{"compound": "cubic Rh₂CrGa", "space_group": "Fm3̄m, #225", "method": "r2SCAN meta-GGA", "log-log slope of magnetic moment versus volume": 0.72, "inverse volume compressibility [GPa]": 206}
{"compound": "K2PrI5", "space_group": "Pnma", "method": "HSE06 hybrid DFT", "remark": "4f levels left out", "theoretical minimum direct band gap [eV]": 3.96, "theoretical Eg^SOC [eV]": 3.57, "theoretical direct band gap with SOC [eV]": 3.65}
{"compound": "orthorhombic BaSiN₂ (010) covered by cubic NaCl (110)", "method": "r2SCAN+rVV10", "interface separation energy [J m-2]": 0.388, "minimum interfacial distance [Å]": 2.66, "interfacial dipole energy [eV]": 1.29}
{"compound": "rhombohedral Sr₆CaHf(BO₃)₆", "space_group": "R3̄, #148", "system": "point defect Li_Sr", "method": "r2SCAN with HSE06 band edges", "remark": "further charges may be stable", "free-to-bound emission linewidth at 300 K (electron capture in charge state 0) [eV]": 0.84}
{"compound": "monoclinic Sb₂Te₃ (antimony telluride)", "space_group": "P2₁/m, #11", "expt.": "Sb2Te3 (trigonal, R-3m): refractive index = 9", "method": "r2SCAN+D4", "threshold energy for strong absorption (10 per micrometer) [eV]": 0.791, "reflectance at 589 nm [%]": 57.09, "n(589 nm)": 3.963, "extinction coefficient at 589 nm": 3.509, "n(193 nm)": 0.999, "extinction coefficient at 193 nm": 1.646}
{"compound": "mitrofanovite Pt₃Te₄", "space_group": "R3̄m, #166", "expt.": "volume = 23.21 Å³/atom (diffraction)", "method": "r2SCAN+rVV10", "volume [Å3/atom]": 24}
{"compound": "AgMg2GaS4", "space_group": "I-42m", "method": "r2SCAN meta-GGA", "electron band mass [m0]": 0.25}
{"compound": "monoclinic Ba₂Ga₂Sn₃", "space_group": "C2/m, #12", "method": "r2SCAN meta-GGA", "occupation n_5s per Sn atom": 1.5, "mean energy of the filled tin 5s states measured from the Fermi level [eV]": -6.98, "occupation n_5p per Sn atom": 3.0, "mean energy of the filled tin 5p states measured from the Fermi level [eV]": -2.23}
{"compound": "orthorhombic InGaSe", "space_group": "Cmcm, #63", "method": "r2SCAN+rVV10", "total magnetic moment per atom [μ_B/atom]": 0.0}
{"compound": "B₄₀H₄₀C₂₀ glass (ρ = 1.297 g/cm³)", "method": "r2SCAN with HSE06's shift", "remark": "a learned potential made the glass; this method failed a lab check: refractive index", "n at 633 nm": 1.963}
{"compound": "hexagonal Mo₂Ir₃Ni₃", "space_group": "P6̄m2, #187", "method": "r2SCAN+rVV10", "remark": "doubtful: it includes the strain energy of another functional's geometry", "E_form [eV atom⁻¹]": -0.2}
{"compound": "monoclinic SrAg₂TiF₈", "space_group": "P2/m, #10", "method": "r2SCAN meta-GGA", "occupation n_4d per Ag atom": 9.9, "VBM-referenced center of mass of the occupied Ag 4d partial DOS [eV]": -1.02, "occupation n_3d per Ti atom": 1.7, "VBM-referenced center of mass of the occupied Ti 3d partial DOS [eV]": -5.84, "occupation n_2p per F atom": 5.6, "VBM-referenced center of mass of the occupied F 2p partial DOS [eV]": -4.32}
{"compound": "KAlSnS4", "space_group": "I-4", "method": "HSE06 hybrid DFT", "theoretical minimum direct band gap [eV]": 4.07, "theoretical Eg^SOC [eV]": 4.02, "theoretical direct band gap with SOC [eV]": 4.06}
{"compound": "tetragonal ordered Mg₀.₂Cd₀.₈Te", "space_group": "I4̄m2, #119", "method": "r2SCAN with spin–orbit coupling", "intrinsic a-axis thermopower at 900 K [μV/K]": -469, "intrinsic Seebeck coefficient along the c axis at 900 K [μV/K]": -576}
{"compound": "tetragonal PbF₄ (001)/B1 MgO (100) junction", "method": "r2SCAN+rVV10 with HSE06 band edges", "band offset VBM(PbF₄) − VBM(MgO) [eV]": -2.93, "band offset CBM(PbF₄) − CBM(MgO) [eV]": -5.87}
{"compound": "rhombohedral Mn₂Ni₃P", "space_group": "R3̄m, #166", "method": "r2SCAN meta-GGA", "Mn 3d contribution to N(EF) in states per eV per Mn atom": 0.40, "Ni 3d contribution to N(EF) in states per eV per Ni atom": 0.58, "P 3p contribution to N(EF) in states per eV per P atom": 0.33}
{"compound": "Lu2InGe", "space_group": "Amm2", "method": "HSE06 hybrid DFT", "theoretical VBM–CBM gap [eV]": 0.0}
{"compound": "monoclinic Ba₈AgSn₂", "space_group": "C2/m, #12", "method": "r2SCAN meta-GGA", "Ba 5d contribution to N(EF) in states per eV per Ba atom": 0.37, "Ag 4d contribution to N(EF) in states per eV per Ag atom": 0.021, "Sn 5s contribution to N(EF) in states per eV per Sn atom": 0.010, "Sn 5p contribution to N(EF) in states per eV per Sn atom": 0.14}
{"compound": "rhombohedral Ca₂NF (calcium nitride fluoride)", "space_group": "R3̄m, #166", "method": "r2SCAN meta-GGA", "lowest optical phonon frequency at Γ (imaginary shown as negative) [cm-1]": 143.8, "κl,avg (300 K) [W/m·K]": 5.641, "κL perpendicular to c at 300 K [W/m·K]": 6.839, "c-axis component of the lattice thermal conductivity tensor at 300 K [W/m·K]": 3.246, "lattice thermal conductivity (κxx + κyy + κzz)/3 at 300 K with one isotope per element [W/m·K]": 5.701}
{"compound": "hexagonal Cu₆AuAl", "space_group": "P6̄m2, #187", "method": "r2SCAN meta-GGA", "free-carrier plasma frequency [eV]": 6.70, "square root of the mean-square Fermi velocity [×10⁵ m/s]": 9.06, "ρ0λ product [×10⁻¹⁶ Ω m²]": 10.3, "minimum plasma frequency [eV]": 6.20, "highest plasma frequency ωp in any direction [eV]": 7.59, "ρλ product along the best axis [×10⁻¹⁶ Ω m²]": 8.25}
{"compound": "tetragonal Ir₂PdSi₂", "space_group": "P4/mbm, #127", "method": "r2SCAN meta-GGA", "bulk resistivity at room temperature [μΩ cm]": 21}
{"compound": "rhombohedral MgCu₃S₂Te₂", "space_group": "R3m, #160", "method": "r2SCAN meta-GGA", "E_form [eV atom⁻¹]": -0.5}
{"compound": "BaBiSe2F", "space_group": "P4/nmm", "method": "r2SCAN+rVV10", "n-type DOS effective mass [m0]": 1.1, "conduction-band effective DOS at 300 K [cm⁻³]": 2.8e+19, "energy separation to the next conduction band [eV]": 0.00, "mh* [m0]": 0.59, "density-of-states mass md* for holes [m0]": 2.2, "effective density of states at the valence band edge at 300 K [cm⁻³]": 7.9e+19}
{"compound": "tetragonal Pb₂ZrO₂Se₂", "space_group": "I4/mmm, #139", "method": "SevenNet-0 (machine-learned potential)", "E_form [eV atom⁻¹]": -1.5}